Simulation summary

r2SCAN+rVV10 run on CeAuSb in P6_3/mmc, #194 finished: energy above hull (E_hull) = 0.0 meV/atom, cohesive energy (E_coh) = 4.66 eV atom⁻¹, total DOS at the Fermi energy = 0.05 per eV per atom, unenhanced Sommerfeld coefficient γ = 0.36 mJ/(mol K²), theoretical density = 9.75 g/cc, ΔHf (incl. SOC) = -1.016 eV atom⁻¹
r2SCAN run on MgPt3 in Cmmm, #65 finished: energy above hull (E_hull) = 54 meV/atom, cohesive energy (E_coh) = 5.26 eV atom⁻¹, total DOS at the Fermi energy = 0.72 per eV per atom, unenhanced Sommerfeld coefficient γ = 6.76 mJ/(mol K²), theoretical density = 16.59 g/cc, ΔHf (incl. SOC) = -0.545 eV atom⁻¹; vs measured: MgPt3 (Pm-3m): formation enthalpy -178 kJ/mol (powder, 298 K, solution calorimetry in tin)
r2SCAN+rVV10 run on SrScBi3 in Pbcm, #57 finished: energy above hull (E_hull) = 91 meV/atom, cohesive energy (E_coh) = 3.45 eV atom⁻¹, total DOS at the Fermi energy = 0.43 per eV per atom, unenhanced Sommerfeld coefficient γ = 5.05 mJ/(mol K²), theoretical density = 8.01 g/cc, ΔHf (incl. SOC) = -0.687 eV atom⁻¹
r2SCAN run on Sc2GeSb in Cmcm, #63 finished: energy above hull (E_hull) = 63 meV/atom, cohesive energy (E_coh) = 4.56 eV atom⁻¹, total DOS at the Fermi energy = 0.33 per eV per atom, unenhanced Sommerfeld coefficient γ = 3.12 mJ/(mol K²), theoretical density = 5.30 g/cc, ΔHf (incl. SOC) = -0.946 eV atom⁻¹